Calculated properties

Pa$_{3}$PbRb$_{4}$O$_{12}$ [Im-3m, #229] was studied in DFT (r2SCAN), where its plasma frequency equals 1.58 eV, its rms Fermi velocity equals 1.72 ×10⁵ m/s, its resistivity times mean free path equals 38.1 ×10⁻¹⁶ Ω m² and its spin polarisation of current equals -96 %.
Within DFT (r2SCAN), Ga$_{5}$Ba$_{3}$ [Cmcm, #63] is found to have a colour CIELAB (L*) of 74, a colour CIELAB (a*) of 1, a colour CIELAB (b*) of -4 and a colour CIELAB (C*) of 4.
Within r²SCAN+rVV10, Sr$_{4}$SbSe$_{2}$ [Cmcm, #63] is found to have an electrons per atom (filled shells, Sb 5s) of 1.8, a band centre from the Fermi level (filled shells, Sb 5s) of -9.12 eV, an electrons per atom (filled shells, Sb 5p) of 4.9, a band centre from the Fermi level (filled shells, Sb 5p) of -2.24 eV, an electrons per atom (filled shells, Se 4p) of 5.4 and a band centre from the Fermi level (filled shells, Se 4p) of -4.06 eV.
ZnMgCa$_{2}$ [P4/mmm, #123] was studied in DFT (r2SCAN), where its states at the Fermi level per eV per atom of its element (Ca 3d) equals 0.73 and its states at the Fermi level per eV per atom of its element (Zn 3d) equals 0.004.
InZnAu$_{2}$Sr [I-4m2, #119] was studied in DFT (r2SCAN), where its mean Bader basin volume (Sr) equals 19.5 Å³, its mean Bader basin volume (Au) equals 28.8 Å³, its mean Bader basin volume (Zn) equals 17.1 Å³ and its mean Bader basin volume (In) equals 21.4 Å³.
Within DFT (r2SCAN), Pd$_{3}$NiTi$_{2}$HfAs$_{4}$ [Pm, #6] is found to have an elastic constant (C46) of -1.5 GPa.
melilite CoSr$_{2}$Ge$_{2}$O$_{7}$ was studied in PBE+U, where its magnetic moment equals 0.00 μB/atom. When it is measured, the saturation moment per atom is 0.285 μB (in a saturating field, in the basal plane, 1.4 K, pulsed-field magnetization).
Within GLLB-SC, Cs2TaOBr5 [I4mm] (at 1.5 GPa) is found to have a calculated band gap of 3.51 eV.